Computed values

crystal & symmetry & system & theory & remark & result & measured \\
\hline
KInP2S7 & C2 & - & r2SCAN meta-GGA & - & nearest neighbours (P–S) 2.01 Å; nearest neighbours (In–S) 2.61 Å; nearest neighbours (K–S) 3.40 Å & - \\
SnSi5C6 & R3 & -3% uniaxial strain along [0001] & PET-OMAD-S (machine-learned potential) & - & volume 10.9 Å³/atom & - \\
orthorhombic SnTi2Zr & No. 63 & 119Sn Mössbauer spectrum & r2SCAN meta-GGA & - & isomer shift against CaSnO3 or SnO2 (Sn) 1.69 mm/s; quadrupole splitting (Sn) 0.08 mm/s; field gradient Vzz (Sn) -1.01 ×10²¹ V/m²; field gradient's asymmetry (Sn) 0.11 & - \\
tetragonal Rh2MoTaTi2 & No. 99 & - & GGA-PBEsol & - & density of states within about 0.2 eV of the Fermi level 0.981 states/eV per atom & - \\
trigonal Al3GaN2P2 & No. 156 & - & MACE-MPA-0 (machine-learned potential) & - & volume 15.6 Å³/atom & - \\
monoclinic ScKS2 & No. 5 & same cell size and shape as KAlS2 & HSE06 hybrid DFT & doubtful & hole mass (harmonic mean over directions) 1.937 m_e & - \\
Nb6InGa & R-3 & - & r2SCAN meta-GGA & - & colour CIELAB (L*) 80; colour CIELAB (a*) 3; colour CIELAB (b*) 2; colour CIELAB (C*) 4 & - \\
Hf3S5Se & Cm & +1.5% shear strain between [010] and [100] & HSE06+D3 & - & theoretical band gap 1.67 eV & unstrained Hf3S5Se (alloy, P-3m1): band gap 1.73 eV (300 K, optical absorption edge) \\
monoclinic OsFrCl6 & No. 15 & - & r2SCAN+rVV10 shifted to the HSE06 gap & - & theoretical onset above band gap 0.09 eV; onset of direct absorption at 10 per μm 2.50 eV; direct absorption at 589 nm 0.00 per μm; efficiency of an ideal solar cell 0.5 μm thick by direct absorption 15.2 % & - \\
FeAuO & Cm & - & r2SCAN meta-GGA & - & nearest neighbours (Fe–O) 1.82 Å; nearest neighbours (Fe–Au) 2.68 Å; nearest neighbours (Au–O) 2.86 Å & - \\
orthorhombic In3Ba & No. 63 & - & r2SCAN meta-GGA & - & electrons per atom (filled shells, Ba 5p) 5.9; band centre from the Fermi level (filled shells, Ba 5p) -14.19 eV; electrons per atom (filled shells, In 5s) 1.3; band centre from the Fermi level (filled shells, In 5s) -5.44 eV; electrons per atom (filled shells, In 5p) 2.2; band centre from the Fermi level (filled shells, In 5p) -2.72 eV & - \\
BaMg2P2 & P-3m1 & C on P's site & HSE06 hybrid DFT & - & transition level above valence band (+1/0) 0.20 eV; transition level below conduction band (+1/0) 1.59 eV; transition level above valence band (0/-1) 0.76 eV; transition level below conduction band (0/-1) 1.02 eV & - \\
tetragonal SnZn2O4 & No. 91 & H at an interstitial site, optimal growth conditions for forming the defect & r2SCAN with HSE06 band edges & - & formation energy with Fermi level in mid gap -0.04 eV & - \\
SnSTe & F-43m & - & PET-OMat-S (machine-learned potential) & - & lowest optical phonon at the zone centre (negative if imaginary) 49.24 cm⁻¹ & - \\
monoclinic MgNa2GeO4(010) slab & No. 7 & - & r2SCAN meta-GGA & - & surface energy 0.84 J/m2 & - \\
orthorhombic YSO & No. 64 & - & HISS & - & theoretical band gap 2.70 eV & - \\